Simulation summary

Ti5ReOs4 (R-3m) was studied in r2SCAN, where its volume equals 14.7 Å³ per atom.

HfZn (Pm-3m) was studied in r2SCAN, where its volume equals 17.6 Å³ per atom.

AlGaSeTe3Zn (P1) was studied in HSE12, where its volume equals 29.3 Å³ per atom.

Within r2SCAN+rVV10, Pt2TeSe (R3m) is found to have a volume of 21.2 Å³ per atom.

Within OFR2, Co3Pa (Pm-3m) is found to have a volume of 13.3 Å³ per atom.

Within r2SCAN, YSc4Zn5 (P4/mmm) is found to have a volume of 19.3 Å³ per atom.

Within r2SCAN, FeMn2Zn (Pmm2) is found to have a volume of 13.3 Å³ per atom.

Within optB88-vdW, monoammonium arsenate (I-42d) is found to have a volume of 9.4 Å³ per atom. Measurements on it find a volume of 9.53 Å³/atom (diffraction).

Within PET-OMAD-S (machine-learned potential), Pd6SbTe2 (I4mm) (+1% biaxial strain in the (001) plane) is found to have a volume of 18.8 Å³ per atom.

Within MACE-MPA-0 (machine-learned potential), Li2CuPS4 (I-42m) is found to have a volume of 18.8 Å³ per atom.

Within r2SCAN, C3Hf4In (P63/mmc) is found to have a volume of 15.1 Å³ per atom.

AsPSb2Ta4 (P-3m1) was studied in SevenNet-0 (machine-learned potential), where its volume equals 19.2 Å³ per atom.

Within r2SCAN, Tm2NiSn6 (Cmmm) is found to have a volume of 23.6 Å³ per atom.

Within HSE06+D3(BJ), In3Se4 (R-3m) is found to have a volume of 24.0 Å³ per atom.

FeNi4 (I4/m) was studied in MEAM (force field), where its volume equals 11.2 Å³ per atom.

Within r2SCAN+U, Ag3F7Fe (Cmmm) is found to have a volume of 14.1 Å³ per atom.

Within r2SCAN+U, Sr4MnTiO8 (Cmmm) is found to have a volume of 13.2 Å³ per atom.

Within r2SCAN+rVV10, NH4W(N2H5)S4 (Pnma) is found to have a volume of 12.5 Å³ per atom. Experiment gives NH4W(N2H5)S4 (Pnma) a volume of 12.89 Å³/atom (298 K, diffraction).

Within r2SCAN, Cd2Ge2AsP3 (P2221) is found to have a volume of 23.1 Å³ per atom.

AuKSe2 (P4/mbm) was studied in r2SCAN+rVV10, where its volume equals 26.9 Å³ per atom. When AuKSe2 (P4/mbm) is measured, the volume is 27.16 Å³/atom (diffraction).

Al2MgTe4 (P-42m) was studied in r2SCAN+rVV10, where its volume equals 32.0 Å³ per atom.

L12 Ni3Sn (Pm-3m) (+3% biaxial strain in the (001) plane) was studied in OFR2, where its volume equals 12.8 Å³ per atom. Experimentally, unstrained Ni3Sn (Pm-3m) has a volume of 13.03 Å³/atom (diffraction).

Within r2SCAN+rVV10, Al3CuNiPt (P4mm) is found to have a volume of 12.9 Å³ per atom.

vanadium(IV) selenide (Fmm2) was studied in r2SCAN+rVV10, where its volume equals 20.8 Å³ per atom.